Calculated properties

Formula; Space group; Case; Method; Result; lab value
alpha′-Ag3In; -; at 7.5 GPa; PBEsol; "unit-cell edge length a 4.055 Å; density 10.92 g/cm3; ⟨d_NN⟩ 2.867 Å; minimum distance from Ag to its nearest neighbors 2.867 Å; largest Ag–ligand distance in the first coordination shell 2.867 Å; volume strain ε_V -6.010 %"; Ag3In (Pm-3m) at ambient pressure: a = 4.144 Å (diffraction)
Ag1 F3 Mn1; C2/m; -; r2SCAN+U; calculated E_gap 0.88 eV; -
As1 K1 Li2; Fm-3m; -; PBE; net magnetization 0.00 μB per atom; -
Au3 K1 Po2; P-3m1; -; r2SCAN+rVV10; net magnetization 0.00 μB per atom; -